Simulation summary

Task: estimate the HSE result for Ta3In (P4/mmm).
Answer: energy of formation -0.02 eV per atom

Task: estimate the r²SCAN result for CuAu-I-type MnPt (biaxial ε<sub>∥</sub> = +2.25%, (110) plane).
Answer: volume 15.1 Å³ per atom
Experiment gives unstrained MnPt (P4/mmm) a volume of 14.66 Å³/atom (diffraction).

Task: estimate the r2SCAN+rVV10 result for KS<sub>2</sub>U (No. 166).
Answer: states at Fermi level with spin-orbit coupling 0.13 per eV per atom

Task: estimate the r²SCAN result for Y2ZrCu (P4/mmm).
Answer: unscreened plasma energy of free electrons 3.47 eV, least unscreened plasma energy over polarisations 3.22 eV, lowest plasmon 12.69 eV, plasmonic quality −ε1/ε2 at 633 nm 0.29, sunlight absorbed by an opaque piece 39 % and daylight through a 10 nm film 28 %

Task: estimate the r²SCAN result for AuLaRhSi<sub>2</sub> (No. 119).
Answer: plasma frequency 4.56 eV, rms Fermi velocity 4.70 ×10⁵ m/s, resistivity times mean free path 12.3 ×10⁻¹⁶ Ω m², lowest plasma frequency 4.01 eV, highest plasma frequency 5.49 eV and resistivity times mean free path along best axis 9.63 ×10⁻¹⁶ Ω m²

Task: estimate the r2SCAN+rVV10 result for tantalum trisulfide (No. 11).
Answer: bulk modulus 55 GPa

Task: estimate the r2SCAN with HSE06 band edges result for Sb on Si's site in Ti2Pt2SnSi (Pm) (site 1b at 0.62 0.5 0.37) (remark: further charges may be stable).
Answer: transition level above valence band (+1/0) 1.42 eV and transition level below conduction band (+1/0) 0.02 eV

Task: estimate the GGA-PBEsol result for Al3B2As5 (Imm2) (remark: doubtful).
Answer: static permittivity 12.4

Q: What does r²SCAN give for NbO<sub>4</sub>Sn (No. 8)?
A: The static permittivity is 45.0.

Task: estimate the r2SCAN+rVV10 result for GaInP<sub>2</sub> (No. 166).
Answer: volume 22.9 Å³ per atom

Q: What does GGA-PBEsol give for Mg<sub>3</sub>Pb<sub>5</sub>S<sub>8</sub> (No. 160)?
A: The calculated band gap is 0.92 eV.

Task: estimate the r2SCAN+rVV10 with HSE06 band edges result for the orthorhombic BaCl<sub>2</sub>(100)/tetragonal BaAu<sub>2</sub>O<sub>4</sub>(112) heterojunction.
Answer: valence offset (film less substrate) -0.461 eV and conduction offset (film less substrate) 2.78 eV

Q: What does r2SCANh give for Cd2HgZnS4 (R3m)?
A: The calculated smallest direct gap is 1.583 eV.

Q: What does r2SCAN+SOC give for FeRhZr<sub>4</sub> (No. 124)?
A: The magnetic anisotropy constant is -0.29 MJ/m³ and the magnetic anisotropy energy is -0.21 meV per magnetic atom.

Task: estimate the r2SCAN+rVV10 result for SbSe<sub>3</sub>Sn (No. 160).
Answer: states at the Fermi level 0.57 per eV per atom

Q: What does r²SCAN give for CaSnRuO6 (P-31c) (at 600 K) (remark: metallic, and in good metals electrons carry most of the heat; the lattice part leaves out scattering by electrons, so may be too high)?
A: The lattice thermal conductivity is 2.3 W/(m K), the isotopically pure lattice thermal conductivity is 2.4 W/(m K), the lattice thermal conductivity in 100 nm grains is 2.0 W/(m K), the lattice thermal diffusivity is 0.80 mm²/s, the isochoric heat capacity is 2.94 MJ/(m³ K) and the heat capacity weighted anharmonic linewidth percent of frequency is 5.5.